Calculated properties

triclinic La12BiMg3Al5Se27 in P1; r2SCAN; E_f: -1.86 eV atom⁻¹
hexagonal TbCd3 in P63/mmc; r2SCAN; shear elastic modulus: 20.8 GPa; Young's modulus: 56.2 GPa; Poisson's ratio: 0.35; density: 8.89 g/cc; hydrostatic bulk modulus: 64.1 GPa; elastic anisotropy index Aᵁ: 1.6
hexagonal Ba3ScTe5 in P63/mcm; HSE06+SOC; number density of carriers of each sign without doping at 300 K: 1.6e+21 cm⁻³; number density of carriers of each sign without doping at 600 K: 1.6e+21 cm⁻³; number density of carriers of each sign without doping at 900 K: 1.6e+21 cm⁻³
tetragonal TaNbPdNi in P4mm; PET-OMat-S (machine-learned potential); average volume per atom: 15.7 A^3/atom
Tl2GaCrO6 in C2/m; HSE06; theoretical smallest direct band-gap energy Eg,dir: 1.59 eV
tetragonal LaPtPdAl2 in P4/nmm, neutral antisite Al on the Pt sublattice, 30 atoms per supercell; TM; average DOS within approximately ±0.4 eV of the Fermi level: 0.643 states/eV per atom
hexagonal CrSe2 in P63/mmc; r²SCAN+rVV10; Cr RMS displacement per axis at 0 K: 0.041 Å; Se RMS displacement per axis at 0 K: 0.041 Å
orthorhombic Li(NH3)I in Cmc21; GW (G0W0 from r²SCAN); theoretical VBM–CBM gap: 6.83 eV
beta-MnO2 in P42/mnm; r²SCAN+U; density: 5.21 g/cc; decomposition energy ΔEd (compound minus competing phases): -71 meV/atom [experiment: density 5.233 g/cm³ (pyrolusite)]
interface of AlAsSb (Sb content 25%) with InGaAs (In content 43.75%), (110) orientation, at the in-plane lattice constant of InP0.9375Sb0.0625; HSE06+SOC; conduction band offset of the second layer with respect to the first layer: -0.898 eV; valence band offset of the first layer with respect to the second layer: -0.169 eV; theoretical energy gap of the first layer: 1.563 eV; theoretical energy gap of the second layer: 0.496 eV
rock-salt CaO; r2SCAN; effective LO phonon energy ħω_LO: 70 meV
cubic Sc3MgO in Pm-3m; PBEsol; lowest optical-branch frequency at the BZ center (negative for an imaginary mode): 200.7 cm⁻¹; electron-phonon coupling strength λ: 0.182; electron mean free path at 300 K: 9.366 nm
orthorhombic Li2Si3O7 in Cmc21; r2SCAN; shear elastic modulus: 47 GPa; Young's modulus: 113 GPa
cubic NaCl(100)/rhombohedral Ba3Nb2O8(01-12) heterointerface; r²SCAN+rVV10 with HSE06 band edges; valence band offset of the film with respect to the substrate: -0.127 eV; conduction band offset of the film with respect to the substrate: 0.369 eV
monoclinic Ti4V2In3C3 in C2/c; r2SCAN; principal EFG component Vzz at the V site: 3.71 ×10²¹ V/m²; EFG asymmetry parameter η at the V site: 0.19; magnitude of e²qQ/h at the V site: 4.66 MHz; highest ν_NQR(V): 0.995 MHz
monoclinic Lu3Be2Si4 in C2/m; r2SCAN; number of 5d electrons per lutetium atom in filled states: 2.3; barycentre of the filled part of the Lu 5d band referenced to the Fermi energy: -2.92 eV; number of 4f electrons per lutetium atom in filled states: 14; barycentre of the filled part of the Lu 4f band referenced to the Fermi energy: -4.84 eV; number of 3p electrons per silicon atom in filled states: 2.8; barycentre of the filled part of the Si 3p band referenced to the Fermi energy: -3.86 eV
hexagonal Hf4AuSiC2 in P-6m2; r²SCAN+SOC; E_f: -0.86 eV atom⁻¹
orthorhombic C4H3N3O4Zn in Pca21; r²SCAN+rVV10; principal EFG component Vzz at the Zn site: -3.50 ×10²¹ V/m²; EFG asymmetry parameter η at the Zn site: 0.48; magnitude of e²qQ/h at the Zn site: 10.3 MHz; highest ν_NQR(Zn): 2.97 MHz
triclinic InCr5S8 in P1; r2SCAN; electron effective mass for density of states calculations: 2.5 mₑ; conduction band effective density of states Nc at 300 K: 9.9e+19 cm⁻³; energy separation to the next conduction band of the same spin: 0.19 eV; mh: 5.9 mₑ; hole DOS effective mass: 8.4 mₑ; Nv at 300 K: 6.1e+20 cm⁻³
tetragonal BaGa2Se4 in P4/nbm; r²SCAN+rVV10; E_f: -1.27 eV atom⁻¹
monoclinic EuTh4As5 in C2/m; r²SCAN+rVV10; electronic DOS at the Fermi energy: 0.51 per eV per atom
orthorhombic ZnScInS4 (1 1 0) in Imma, outermost layer half a plane of Zn, subsurface ScInS4, from the bulk band edges; r2SCAN; surface ionisation energy: 6.39 eV
stannite Cu2HgGeS4 in I-42m, under uniaxial strain of -1% in the [100] direction; PBEsol+SOC; average volume per atom: 19.4 A^3/atom [experiment: unstrained Cu2HgGeS4 (I-42m): volume 19.84 Å³/atom (diffraction)]
Sc6IrAs2 in P-62m; r2SCAN; number of 4p electrons per arsenic atom in filled states: 4.1; barycentre of the filled part of the As 4p band referenced to the Fermi energy: -3.66 eV
Bi2WO6 in Pca21, neutral W vacancy, W-rich; r2SCAN; total moment difference (final − initial): 0.0 Bohr magnetons
hexagonal Cs2AgAuTe2 in P-6m2; HSE06 (remark: doubtful: the gap is so narrow that the bands may be inverted); harmonic average of the effective mass of holes over crystal directions: 0.054 mₑ
NbVO5 in Pnma; r2SCAN; ε∞ (r2SCAN): 4.83
tetragonal Ba2CuAu3Al4 in P-4m2; r2SCAN; reflectivity (450 nm): 56 %; reflectivity (550 nm): 64 %; reflectivity (633 nm): 66 %; reflectivity (650 nm): 66 %
Ba2Ga2Ge2P in C2/m; r2SCAN; ε″ (interband, 0.5 eV): 12; ε″ (interband, 0.75 eV): 18; ε″ (interband, 1 eV): 20; ε″ (interband, 1.25 eV): 20; ε″ (interband, 1.5 eV): 17; ε″ (interband, 2 eV): 19
LaMn2SbAs in Cmcm; HSE06 (remark: doubtful); average volume per atom: 23.5 A^3/atom
tetragonal MnCrN2 in I-42d; r2SCAN; average QTAIM charge of Mn: 1.33 e; average QTAIM charge of Cr: 1.63 e; average QTAIM charge of N: -1.48 e
tetragonal Hg2SeS in I-42d; r²SCAN+rVV10; density of states at the Fermi level with spin-orbit coupling: 0.003 per eV per atom